{"compound": "NaInSe₂", "space_group": "No. 12", "method": "PET-OMAD-S (machine-learned potential)", "mean linear thermal expansion coefficient at 300 K [10⁻⁶/K]": 20.00, "mean Grüneisen parameter at 300 K": 1.391, "heat capacity at constant pressure at 300 K [J/(mol K)]": 99.12, "entropy at 298.15 K [J/(mol K)]": 163.12}
{"compound": "NaI", "space_group": "Fm-3m", "method": "PBE", "mean linear thermal expansion coefficient at 300 K [10⁻⁶/K]": 48.01, "mean Grüneisen parameter at 300 K": 1.870, "heat capacity at constant pressure at 300 K [J/(mol K)]": 53.08, "entropy at 298.15 K [J/(mol K)]": 101.10, "expt.": "linear thermal expansion coefficient = 45 10⁻⁶/K (295 K, compiled room-temperature measurements), Grüneisen parameter = 1.74, heat capacity = 52.1 J/(mol K) (298 K), standard entropy = 98.5 J/(mol K) (298 K)"}